| crystal | space group | case | theory | remark | result | measured |
|---|---|---|---|---|---|---|
| corundum V₂O₃ | R-3c | - | PET-OMat-S (machine-learned potential) | doubtful: it relaxed to a cell whose proportions differ from the given one's by over 8% | lowest zone-centre optic mode frequency (negative when imaginary) 209.0 cm⁻¹ | - |
| Fe₈Si | C2/m | - | r2SCAN meta-GGA | - | ρ 7.59 g/cm^3; energy above the lowest-energy combination of other phases -1 meV atom⁻¹; cohesive energy per atom 4.78 eV atom⁻¹; electronic density of states at the Fermi level N(EF) 0.41 per eV per atom | - |
| B1 YBi | - | - | r2SCAN meta-GGA | - | ρ 7.83 g/cm^3; energy above the lowest-energy combination of other phases -282 meV atom⁻¹; cohesive energy per atom 4.33 eV atom⁻¹; electronic density of states at the Fermi level N(EF) 0.11 per eV per atom | - |
| SrSnP₂O₈ | C2/m | - | G0W0+BSE | - | lowest direct exciton binding energy 1.216 eV; BSE refractive index at 589 nm 1.656 | - |
| La₂Rh₅ZnB₂ | P4/mbm | - | r2SCAN meta-GGA | - | electric field gradient Vzz at La 30.2 ×10²¹ V/m²; (Vxx − Vyy)/Vzz at the La site 0.31; La quadrupolar coupling magnitude 150 MHz; position of the highest-frequency peak in the lanthanum NQR spectrum 31.9 MHz; electric field gradient Vzz at Zn 2.20 ×10²¹ V/m²; (Vxx − Vyy)/Vzz at the Zn site 0.00 | - |
| HfZr₃Hg₂ | P4mm | - | HISS | without LO-TO splitting | ω_max(Γ) 221 cm⁻¹ | - |
| amorphous Ge13Se52Te35 | - | - | r2SCAN with HSE06's shift | a learned potential made the glass | refractive index at a wavelength of 1550 nm 3.249 | - |
| Si₀.₆₉Al₀.₃₁O₀.₉₂N₀.₆₁ glass | - | - | r2SCAN+rVV10 | a learned potential made the glass | ⟨Z*⟩ of Al 2.82 e; ⟨Z*⟩ of N -2.20 e; ⟨Z*⟩ of O -1.87 e; ⟨Z*⟩ of Si 3.20 e | - |
| TiTaNbIr | F-43m | - | r2SCAN meta-GGA | - | enthalpy of formation -0.52 eV atom⁻¹ | - |
| Sr₃In₈Ga₃ | Immm | - | r2SCAN meta-GGA | - | imaginary part of the interband dielectric function at 3 eV 13; imaginary part of the interband dielectric function at 5 eV 3.4 | - |
| Cs2TiCl4Br2 | C2/m | - | vdW-DF2 | - | lowest zone-centre optic mode frequency (negative when imaginary) 36.86 cm⁻¹ | - |
| Co2MnGe | Cmcm | no spin | r2SCAN meta-GGA | - | calculated electronic band gap 0.00 eV | Co2MnGe (L21 Heusler, Fm-3m): band gap 0 eV (metallic, no gap) |
| Tl2TiFCl4 | P4/mmm | neutral Cl vacancy, 32-atom cell, from the pure elements | DFT (PBEsol) | - | E_f 3.13 eV | - |
| BaCaSe₆ | Amm2 | - | r2SCAN+rVV10 | - | enthalpy of formation -1.04 eV atom⁻¹ | - |
| Cs₃HoTm₂Se₆ | C2/m | - | r2SCAN+rVV10 | - | electron effective mass for density of states calculations 1.1 m_e; effective density of states in the conduction band at 300 K 2.9e+19 per cm³; energy offset of the second conduction band from the first 0.53 eV; effective mass of a hole (m*h) 0.75 m_e; hole density-of-states effective mass 1.5 m_e; effective density of states in the valence band at 300 K 4.5e+19 per cm³ | - |
| RbTl₂Cu₂F₇ | I4/mmm | - | HSE06 hybrid DFT | - | calculated smallest direct gap 3.70 eV | - |
| ThSnI₆ | P-31c | temperature: 300 K | r2SCAN+rVV10 | - | lattice thermal conductivity κL of an individual 100 nm crystallite along the a axis 0.32 W/m-K; lattice thermal conductivity along the b axis within a single 100 nm grain 0.32 W/m-K; κL ∥ c (within one 100 nm grain) 0.46 W/m-K | - |
| PdGeS₃ | Cmc2₁ | - | HSE06 hybrid DFT | - | calculated smallest valence-to-conduction band gap at the same k-point 2.161 eV | - |
| Co2Ni3Rh2 | C2/m | - | r2SCAN meta-GGA | - | saturation magnetisation μ_0M_s 1.13 T; spin polarisation P(EF) -65 % | - |
| CaF₂ (111) (fluorite type) covered by K (110) | - | - | r2SCAN+rVV10 with HSE06 band edges | - | n-SBH 1.67 eV | - |
| D022 TaPd₃ | I4/mmm | - | r2SCAN meta-GGA | - | volume per atom 15.2 Å³ per atom | volume 15.01 Å³/atom (diffraction) |
| wurtzite InBi | - | - | r2SCAN+rVV10 | - | Bi quadrupolar coupling magnitude 19.7 MHz; position of the highest-frequency peak in the bismuth NQR spectrum 3.28 MHz | - |
| CuPdO₃ | Cmmm | - | r2SCAN meta-GGA | elastically unstable | 11 component of the elastic stiffness tensor in Voigt notation 296 GPa; 12 component of the elastic stiffness tensor in Voigt notation 140 GPa; 13 component of the elastic stiffness tensor in Voigt notation 123 GPa; 22 component of the elastic stiffness tensor in Voigt notation 379 GPa; 23 component of the elastic stiffness tensor in Voigt notation 161 GPa; 33 component of the elastic stiffness tensor in Voigt notation 318 GPa | - |
| Sb₂Se₂Te | R-3m | at a pressure of 6 GPa | r2SCAN+D3(BJ) | - | calculated electronic band gap 0.00 eV | - |
| C₁₂H₁₈O₂S | P-1 | - | HSE06 hybrid DFT | - | calculated electronic band gap 5.22 eV | - |
| hexagonal C (0001) on top of MgSe (100) | - | - | r2SCAN+rVV10 | this method failed a lab check: work of separation | work of interfacial separation 0.323 J m-2 | - |
| Y₅Ge₃/ZnO (000-1) contact | - | - | r2SCAN meta-GGA | - | interfacial energy γ -4.76 J m-2 | - |
| GaAlO₃ | Pna2₁ | Ga interstitial, at the chemical potential limit most favorable to the defect | r2SCAN with HSE06 band edges | - | energy of formation for net charge +3 with the electron chemical potential at the VBM -7.62 eV; energy of formation for net charge +1 with the electron chemical potential at the VBM 2.13 eV; energy of formation for net charge 0 with the electron chemical potential at the VBM 7.39 eV | - |
| ZrTa2Ga | Cmcm | - | r2SCAN meta-GGA | - | distance between the nearest tantalum and gallium atoms 2.77 Å; NN Ta–Ta separation 2.78 Å; distance between the nearest zirconium and gallium atoms 2.85 Å | - |
| CdGeAs₂ (100)/AlAs (100), coincidence cell 2 | - | - | r2SCAN+rVV10 with dielectric-dependent hybrid r2SCAN band edges | not checked against measurements | Ev(film) - Ev(substrate) 0.68 eV; Ec(film) - Ec(substrate) -1.10 eV | - |
| Cs₂BaIn₂Br₆ | C2/m | - | r2SCAN+rVV10 | - | E above hull 109 meV atom⁻¹; cohesive energy per atom 3.25 eV atom⁻¹; ρ 3.86 g/cm^3 | - |
| Mg₄Ag | R-3m | - | r2SCAN meta-GGA | - | maximum ρλ over the transport axes 10.7 ×10⁻¹⁶ Ω m² | - |